[measured] MnC2N10H8 (P21, Z = 2, 173 K, diffraction): volume of the conventional unit cell = 446.7 Å³
[measured] AmCl3 (P63/m, Z = 2, diffraction): volume of the conventional unit cell = 198.9 Å³
[measured] LiB3O5 (Pna21, Z = 4, 198 K, diffraction): volume of the conventional unit cell = 328 Å³
[measured] TiO (NaCl type, Fm-3m, 8 atoms per cell, 298 K): volume of the conventional unit cell = 73.03 Å³
[measured] NaBrO3 (P213, 20 atoms per cell, 301 K, unirradiated, X-ray symmetric focusing camera): volume of the conventional unit cell = 301.7 Å³
[measured] PtSe2 (CdI2 type, P-3m1, 3 atoms per cell, 1219 K): volume of the conventional unit cell = 62.54 Å³
[measured] NaNdP4O12 (P21/c, 72 atoms per cell, diffraction): volume of the conventional unit cell = 934.5 Å³
[measured] CsCN5H (P212121, 64 atoms per cell, 200 K, diffraction): volume of the conventional unit cell = 926.3 Å³
[measured] OsSi2 (Cmce, Z = 16): volume of the conventional unit cell = 677.5 Å³
[measured] MnSi (cubic B20, P213, Z = 4): volume of the conventional unit cell = 97.34 Å³
[measured] ZnS (F-43m, Z = 4, diffraction): volume of the conventional unit cell = 158.7 Å³
[measured] Ba3V2O8 (R-3m, hexagonal axes, 39 atoms per cell, diffraction): volume of the conventional unit cell = 619.2 Å³
[measured] C4H3Br2 (P21/c, Z = 4, 100 K, diffraction): volume of the conventional unit cell = 516.9 Å³
[measured] GaP (zincblende, F-43m, 8 atoms per cell, 298 K): volume of the conventional unit cell = 161 Å³
[measured] CdGa2O4 (Fd-3m, 56 atoms per cell, powder, diffraction): volume of the conventional unit cell = 633.8 Å³
[measured] InNi2 (P63/mmc, 6 atoms per cell, diffraction): volume of the conventional unit cell = 81.33 Å³
[measured] NaInI4 (P21/c, 24 atoms per cell, diffraction): volume of the conventional unit cell = 1016 Å³
[measured] SiO2 (Pnnm, Z = 36, 293 K, diffraction): volume of the conventional unit cell = 1952 Å³
[measured] Ag2Ta4O11 (R-3c, hexagonal axes, 102 atoms per cell): volume of the conventional unit cell = 1231 Å³
[measured] RbO2 (I4/mmm, Z = 2): volume of the conventional unit cell = 127.2 Å³
[measured] K2NaCa2TiSi7HO20 (P-1, 68 atoms per cell, diffraction): volume of the conventional unit cell = 878.2 Å³
[measured] ZrV2 (C14, P63/mmc, Z = 4): volume of the conventional unit cell = 209.1 Å³
[measured] CsReCl4O2 (P21/c, Z = 4, 110 K, diffraction): volume of the conventional unit cell = 798.6 Å³
[measured] AlPO4 (Pm-3n, 36 atoms per cell, 200 K, diffraction): volume of the conventional unit cell = 738.1 Å³
[measured] ZrAl3 (I4/mmm, Z = 4, diffraction): volume of the conventional unit cell = 276.4 Å³
[measured] Li2AlPd (F-43m, 16 atoms per cell, diffraction): volume of the conventional unit cell = 219.6 Å³
[measured] PrSF (P4/nmm, 6 atoms per cell, diffraction): volume of the conventional unit cell = 108.4 Å³
[measured] HgTe (zincblende, F-43m, Z = 4, 300 K): volume of the conventional unit cell = 268.7 Å³
[measured] HgS (cinnabar, P3121, Z = 3): volume of the conventional unit cell = 141.4 Å³
[measured] PuRh3 (AuCu3 type, Pm-3m, 4 atoms per cell): volume of the conventional unit cell = 64.38 Å³
[measured] TiS (R-3m, hexagonal axes, 18 atoms per cell, diffraction): volume of the conventional unit cell = 267.5 Å³
[measured] Rb3Ta2AsS11 (Cc, Z = 4, 100 K, diffraction): volume of the conventional unit cell = 1746 Å³